Simulation summary

PaOICl [R3m, No. 160] was studied in HSE06, where its calculated minimum direct band gap equals 2.14 eV.
CaSeO4 [Cmcm] was studied in HSE06, where its calculated minimum direct band gap equals 6.36 eV and its bandgap calculated with spin–orbit coupling (SOC) equals 5.93 eV.
Within HSE06, Mg2HgCdSe4 [I-42m] is found to have a calculated minimum direct band gap of 1.98 eV, a bandgap calculated with spin–orbit coupling (SOC) of 1.85 eV and a calculated minimum direct band gap with spin-orbit coupling of 1.85 eV.
Within HSE06, α-NdB$_{3}$O$_{6}$ (remark: 4f levels left out) is found to have a calculated minimum direct band gap of 7.45 eV and a bandgap calculated with spin–orbit coupling (SOC) of 7.37 eV.
ZnSmAsO [R-3m, No. 166] was studied in HSE06 (remark: 4f levels left out), where its calculated minimum direct band gap equals 1.25 eV and its bandgap calculated with spin–orbit coupling (SOC) equals 1.03 eV. Experiment gives ZnSmAsO (P4/nmm) a band gap of 1.9 eV (optical).
Within HSE06, NiVSe2 [P21/c] is found to have a calculated minimum direct band gap of 0.92 eV.
Within HSE06, U$_{3}$InO$_{10}$ [P-1, No. 2] is found to have a calculated minimum direct band gap of 2.74 eV.
Within HSE06, Ba2PdPH [P21/m] is found to have a calculated minimum direct band gap of 1.10 eV and a bandgap calculated with spin–orbit coupling (SOC) of 0.74 eV.
AlSeF$_{7}$ [P3, No. 143] was studied in HSE06, where its calculated minimum direct band gap equals 7.94 eV and its bandgap calculated with spin–orbit coupling (SOC) equals 7.57 eV.
Within r2SCAN+rVV10, C$_{17}$H$_{14}$ClNO [P2$_{1}$, No. 4] is found to have a calculated minimum direct band gap of 3.57 eV.
Within GW (G₀W₀@r2SCAN), VRbCl$_{3}$ [P6$_{3}$/mmc, No. 194] is found to have a calculated minimum direct band gap of 4.62 eV, a bandgap calculated with spin–orbit coupling (SOC) of 4.60 eV, a quasiparticle renormalization factor Z at the VBM of 0.73 and a Z factor at the conduction band edge of 0.73.
NaCaMn$_{2}$H$_{2}$P$_{3}$O$_{12}$ [C2/c, No. 15] was studied in HSE06, where its calculated minimum direct band gap equals 5.35 eV.
ZnLi$_{2}$SiSe$_{4}$ [Pc, No. 7] was studied in HSE06, where its calculated minimum direct band gap equals 3.78 eV and its bandgap calculated with spin–orbit coupling (SOC) equals 3.66 eV.
Within HSE06, NaMo$_{2}$O$_{13}$P$_{3}$ [P-1, No. 2] is found to have a calculated minimum direct band gap of 3.32 eV.
Within HSE06, SnRb$_{2}$F$_{6}$ [P-3m1, No. 164] is found to have a calculated minimum direct band gap of 7.94 eV, a bandgap calculated with spin–orbit coupling (SOC) of 7.93 eV and a calculated minimum direct band gap with spin-orbit coupling of 7.94 eV.
Within HSE06, PrKSiS$_{4}$ [P2$_{1}$, No. 4] (remark: 4f levels left out) is found to have a calculated minimum direct band gap of 3.61 eV.
MgHgS2 [Pmc21] was studied in HSE06, where its calculated minimum direct band gap equals 2.19 eV, its bandgap calculated with spin–orbit coupling (SOC) equals 2.18 eV and its calculated minimum direct band gap with spin-orbit coupling equals 2.18 eV.
Within HSE06, TaSr$_{2}$K$_{3}$O$_{6}$ [C2/m, No. 12] is found to have a calculated minimum direct band gap of 5.19 eV, a bandgap calculated with spin–orbit coupling (SOC) of 5.18 eV and a calculated minimum direct band gap with spin-orbit coupling of 5.19 eV.
Within HSE06, ZnRb$_{4}$F$_{6}$ [R-3c, No. 167] is found to have a calculated minimum direct band gap of 6.96 eV and a bandgap calculated with spin–orbit coupling (SOC) of 6.93 eV.
Within HSE06+D3, Ge$_{2}$As$_{4}$S$_{9}$F$_{2}$ [C2/m, No. 12] is found to have a calculated minimum direct band gap of 2.07 eV and a D$_{calc}$ of 3.27 g/cm3.
CoLaS [F-43m, No. 216] was studied in HSE06, where its calculated minimum direct band gap equals 1.63 eV and its bandgap calculated with spin–orbit coupling (SOC) equals 1.03 eV.
Within HSE06, Rb3Ca2H4F3 [Immm] is found to have a calculated minimum direct band gap of 4.98 eV and a bandgap calculated with spin–orbit coupling (SOC) of 4.93 eV.
Within HSE06, CeLaN$_{2}$I [P2$_{1}$/m, No. 11] is found to have a calculated minimum direct band gap of 2.77 eV, a bandgap calculated with spin–orbit coupling (SOC) of 2.59 eV and a calculated minimum direct band gap with spin-orbit coupling of 2.71 eV.
Within mBJ, YNaTe$_{4}$O$_{10}$ [P4$_{2}$/nbc, No. 133] (at the r²SCAN equilibrium geometry) is found to have a calculated minimum direct band gap of 4.24 eV.